Simulation summary

SiP [R3m], +3% uniaxial strain parallel to [1-100]
functional: rev-vdW-DF2
strain energy: 8.831 meV atom⁻¹
σ_uniaxial (tensile > 0): 4.514 GPa

BaCaInGa [F-43m]
functional: r2SCAN
shear modulus G: 16.6 GPa
modulus of elasticity in tension: 42.4 GPa
transverse contraction ratio: 0.28
ρ_calc: 4.76 g/cm^3
bulk modulus: 31.7 GPa
universal anisotropy index A^U: 0.20

InS [Pnnm], -4.5% biaxial strain in the (010) plane
functional: LDA
remark: doubtful: it relaxed to a cell whose proportions differ from the given one's by over 8%
V/N: 21.0 A^3/atom
expt.: unstrained InS (Pnnm): volume = 23.29 Å³/atom (diffraction)

K3AuGe4 [Pmmn], n-type conduction
functional: HSE06 + SOC
thermoelectric power (TEP) at 600 K with doping of 1e+18 per cubic centimetre: -601 μV K⁻¹
thermoelectric power (TEP) at 600 K with doping of 1e+19 per cubic centimetre: -404 μV K⁻¹
thermoelectric power (TEP) at 600 K with doping of 1e+20 per cubic centimetre: -218 μV K⁻¹
thermoelectric power (TEP) at 600 K with doping of 1e+21 per cubic centimetre: -69 μV K⁻¹

MgSc6Se8 [Fm-3m]
functional: r2SCAN
V/N: 21.5 A^3/atom

Mg2FePt9 [P4/mmm]
functional: r2SCAN
mean Bader atomic volume of magnesium: 4.9 Å³
mean Bader atomic volume of iron: 9.4 Å³
mean Bader atomic volume of platinum: 17.8 Å³

CaCdSe2 [R-3m]
functional: PBEsol
minimum optical phonon frequency ω_min at the Γ point (imaginary modes negative): 87.99 cm-1
average high-frequency dielectric constant: 7.698
κl,avg (300 K): 1.776 W/mK
300 K lattice thermal conductivity (LTC) transverse to the c axis: 1.736 W/mK
c-axis lattice thermal conductivity at room temperature: 1.857 W/mK
Tr(κL)/3 at room temperature with zero isotopic mass variance: 1.790 W/mK

MgCu8Ga3 [P3m1]
functional: r2SCAN
hyperbolic spectral bandwidth Δ(ħω): 0.00 eV
absorptive part ε2 of the interband dielectric function averaged from 800 to 2500 nm: 65

PrCuIn [P-62m]
functional: r2SCAN
11 component of the elastic stiffness tensor in Voigt notation: 108 GPa
12 component of the elastic stiffness tensor in Voigt notation: 41.1 GPa
13 component of the elastic stiffness tensor in Voigt notation: 65.6 GPa
33 component of the elastic stiffness tensor in Voigt notation: 94.6 GPa
44 component of the elastic stiffness tensor in Voigt notation: 45.6 GPa

monoclinic AgSbS2 [C2/c], n-type conduction
functional: r2SCAN + SOC
thermoelectric power (TEP) at 900 K with doping of 1e+18 per cubic centimetre: -658 μV K⁻¹
thermoelectric power (TEP) at 900 K with doping of 1e+19 per cubic centimetre: -460 μV K⁻¹
thermoelectric power (TEP) at 900 K with doping of 1e+20 per cubic centimetre: -265 μV K⁻¹
thermoelectric power (TEP) at 900 K with doping of 1e+21 per cubic centimetre: -92 μV K⁻¹

RhPt4Cu5 [P-1]
functional: r2SCAN
density of states at the Fermi level with spin-orbit coupling: 0.65 per eV per atom
cohesive energy per atom with spin-orbit coupling (SOC): 4.64 eV atom⁻¹

(Bi0.9335B0.0665)2Te3 [R-3m], chemically disordered alloy
functional: HSE06
remark: The cell didn't keep the structure that is given, since its atoms moved up to 1.2 Å from their sites, so its values are those of a distorted form
energy of the lowest conduction band near the k-point (0, 0.09, 0.27) above the valence-band top: 1.28 eV
energy of the lowest conduction band near the k-point (0.13, 0, 1.33) above the valence-band top: 1.36 eV

Mn2GeBr6 [C2/m], Te(Br) (next to 2 Ge and 1 Mn), 1 in every 24 substituted
functional: PBE0-1/3
calculated largest spacing between adjacent energy levels near the Fermi level: 2.996 eV
net magnetic moment of the simulation cell (spin only): 39 μ_B
maximum local spin moment: 4.597 μ_B

AuScTe2 [P-42_1m]
functional: r2SCAN+rVV10 and r2SCAN
11 component of the elastic stiffness tensor in Voigt notation: 81.6 GPa
12 component of the elastic stiffness tensor in Voigt notation: 44.6 GPa
13 component of the elastic stiffness tensor in Voigt notation: 48.2 GPa
33 component of the elastic stiffness tensor in Voigt notation: 79.6 GPa
44 component of the elastic stiffness tensor in Voigt notation: 30.2 GPa
66 component of the elastic stiffness tensor in Voigt notation: 47.4 GPa

Fe3Zn [P4/mmm]
functional: PBEsol
remark: doubtful: it relaxed to a cell whose proportions differ from the given one's by over 8%
V/N: 11.0 A^3/atom

Dy(HCO2)3 [R3m]
functional: r2SCAN
5d-projected electron count per Dy site in the occupied bands: 1.2
DOS-weighted average of E − E_VBM over occupied Dy 5d states: -4.02 eV
1s-projected electron count per H site in the occupied bands: 0.8
DOS-weighted average of E − E_VBM over occupied H 1s states: -5.63 eV
2p-projected electron count per C site in the occupied bands: 2.0
DOS-weighted average of E − E_VBM over occupied C 2p states: -5.88 eV

Ti2NbCu [P4/mmm]
functional: r2SCAN
plasma frequency: 4.01 eV
root-mean-square Fermi velocity: 3.09 ×10⁵ m/s
product of electrical resistivity ρ and carrier mean free path λ: 10.1 ×10⁻¹⁶ Ω m²
minimum plasma frequency: 3.47 eV
highest plasma frequency ωp in any direction: 4.26 eV
ρ0λ along the best axis: 9.00 ×10⁻¹⁶ Ω m²

CePuAs2 [P4/mmm]
functional: r2SCAN+rVV10
shortest Ce–As bond length: 2.99 Å
shortest Pu–As bond length: 2.99 Å

RbMnVCl6 [C2]
functional: r2SCAN+U+rVV10
mean Bader atomic volume of rubidium: 28.6 Å³
mean Bader atomic volume of manganese: 11.2 Å³
mean Bader atomic volume of vanadium: 9.4 Å³
mean Bader atomic volume of chlorine: 31.2 Å³

AgSr2Br5 [C2/c]
functional: r2SCAN
average distance from the Sr site to its 8 nearest neighbors: 3.220 Å

ZnNiTe [R3m]
functional: r2SCAN+rVV10
V/N: 19.4 A^3/atom

Ca5MnCl12 [C2/m]
functional: r2SCAN+U+rVV10
μ_Mn: 4.53 μ_B

CaSnO3 [R-3]
functional: r2SCAN
enthalpy of formation: -2.49 eV atom⁻¹

ordered Sr0.5Ca0.5RhIn2 [Amm2]
functional: r2SCAN
enthalpy of formation: -0.61 eV atom⁻¹

Mg2Ir2B [Immm]
functional: r2SCAN
bare conduction-electron plasma energy Ep: 5.21 eV
lowest bare plasma energy over all polarisations: 4.29 eV
lowest plasmon energy ħω_pl: 18.82 eV
αs (opaque sample): 49 %
luminous transmittance T_lum for a 10 nm thin film: 49 %
hyperbolic spectral bandwidth Δ(ħω): 0.00 eV

Yb2PtGe6 [Amm2]
functional: r2SCAN
optical absorption per unit volume of a small spherical particle in water between 400 and 700 nm: 17 μm²/μm³
optical absorption per unit volume of a small spherical particle in water between 700 and 1350 nm: 4.4 μm²/μm³

In2GeS4 [Pnma]
functional: r2SCAN
dimensionless Fröhlich coupling strength for electrons: 0.702
electron polaron stabilization energy: 24 meV
electron polaron effective mass: 0.32 mₑ
Fröhlich coupling constant α for holes: 1.17
E_bind of the hole polaron: 40 meV
polaron effective mass mp* (holes): 0.93 mₑ

YFeIrGe2 [I-4m2]
functional: r2SCAN
Vzz at the Y nucleus: -3.16 ×10²¹ V/m²
asymmetry parameter of the electric field gradient at Y: 0.69
Vzz at the Fe nucleus: -1.15 ×10²¹ V/m²
Vzz at the Ge nucleus: 6.14 ×10²¹ V/m²
asymmetry parameter of the electric field gradient at Ge: 0.35

KVP2O7 [P21/c]
functional: r2SCAN+U
shear modulus G: 41.2 GPa
modulus of elasticity in tension: 99.3 GPa
transverse contraction ratio: 0.21
ρ_calc: 3.00 g/cm^3
bulk modulus: 55.0 GPa
universal anisotropy index A^U: 0.81

Rh3Zn4 [R-3]
functional: r2SCAN
optical absorption per unit volume of a small spherical particle in water between 400 and 700 nm: 18 μm²/μm³
optical absorption per unit volume of a small spherical particle in water between 700 and 1350 nm: 6.1 μm²/μm³

Zr2Ni3IrSi4 [P-4m2]
functional: r2SCAN
shortest Ni–Si bond length: 2.20 Å
shortest Ir–Si bond length: 2.35 Å
shortest Zr–Si bond length: 2.94 Å

In3Ga2Sb5 [C2]
functional: r2SCAN+rVV10
V/N: 32.0 A^3/atom